According to GGA-PBEsol, MgAs2O6 [#162] has a formation energy of -1.70 eV/atom.
According to r2SCAN meta-GGA, Zr2NbB6 [#166] (remark: doubtful: it includes the strain energy of another functional's geometry) has a formation energy of -0.96 eV/atom.
According to r2SCAN meta-GGA, WRu2B5 [#187] has a formation energy of -0.32 eV/atom.
According to r2SCAN meta-GGA, Li5Sn [#191] has a formation energy of -0.31 eV/atom.
At the GGA-PBEsol level, TaTiC [#160] shows a formation energy of -0.63 eV/atom.
At the DFT-LDA level, MgCuO2 [#160] shows a formation energy of -1.80 eV/atom.
According to r²SCAN+rVV10, TaTe4 [#124] has a formation energy of -0.28 eV/atom.
At the r2SCAN meta-GGA level, Li4Zn2(CN2)2C [#119] shows a formation energy of -0.39 eV/atom.
According to PET-OMAD-S (machine-learned potential), NaN3 [#166] has a formation energy of -0.20 eV/atom. Experimentally, it has a formation enthalpy of 21.3 kJ/mol (298 K).
At the r²SCAN+rVV10 level, Na2CaTeBr2 [#139] shows a formation energy of -1.80 eV/atom.
According to r2SCAN meta-GGA, CsAlTiO4 [#216] has a formation energy of -3.08 eV/atom.
At the HSE06 hybrid DFT level, K4PtH2 [#166] shows a formation energy of -0.07 eV/atom.
According to GGA-PBE, MgZnSe2 [#166] has a formation energy of -0.80 eV/atom.
According to r2SCAN meta-GGA, WO(PO4) [#85] has a formation energy of -2.25 eV/atom.
According to r²SCAN+rVV10, PdSi3As4 [#121] has a formation energy of -0.05 eV/atom.
At the r²SCAN+rVV10 level, K2ThI6 [#162] shows a formation energy of -1.52 eV/atom.
According to r2SCAN meta-GGA, Ba3(BO3)P [P63/mmc] has a formation energy of -2.50 eV/atom.
According to r2SCAN meta-GGA, Na2AgSbS3 [#8] has a formation energy of -0.75 eV/atom.
At the DFT-LDA level, Pb2SnSe2Te [#139] shows a formation energy of -0.41 eV/atom.
At the r2SCAN meta-GGA level, HgCd3Bi4 [#4] shows a formation energy of 0.04 eV/atom.
At the r2SCAN meta-GGA level, BaNb3O6 [#123] shows a formation energy of -2.83 eV/atom.
According to GGA-PBE, A15 Mo3Ge (remark: doubtful: it includes the strain energy of another functional's geometry) has a formation energy of -0.10 eV/atom. Experimentally, it has a formation enthalpy of -21 kJ/mol, or -0.0544 eV/atom.
At the GGA-PBEsol level, KCuTe [#129] shows a formation energy of -0.48 eV/atom.
According to r2SCAN meta-GGA, HfTi2Sb [#131] has a formation energy of -0.35 eV/atom.
According to r2SCAN meta-GGA, TiSi2 [I4/mcm] (remark: doubtful: it includes the strain energy of another functional's geometry) has a formation energy of 0.06 eV/atom. In experiments on TiSi2 (Fddd), the formation enthalpy is -160 kJ/mol (mass spectrometry).
According to PET-OMat-S (machine-learned potential), CsCl-type LaZn [#221] has a formation energy of -0.33 eV/atom. As measured, LaZn (Pm-3m) has a formation enthalpy of -59.99 kJ/mol (powder, 298 K, solution calorimetry in liquid tin).
At the r²SCAN+rVV10 level, RbY2CuS4 [#63] shows a formation energy of -1.94 eV/atom.
At the r²SCAN+rVV10 level, SrNi3O6 [#162] shows a formation energy of -1.53 eV/atom.
According to SevenNet-l3i5 (machine-learned potential), Ta3NbC4 [#65] has a formation energy of -0.60 eV/atom.
According to r2SCAN meta-GGA, CsTi2F9 [#74] has a formation energy of -3.59 eV/atom.
According to GGA-PBE, Rh2CuAl [#25] has a formation energy of -0.40 eV/atom.
At the r²SCAN+rVV10 level, SnP2N4 [#8] shows a formation energy of -0.37 eV/atom.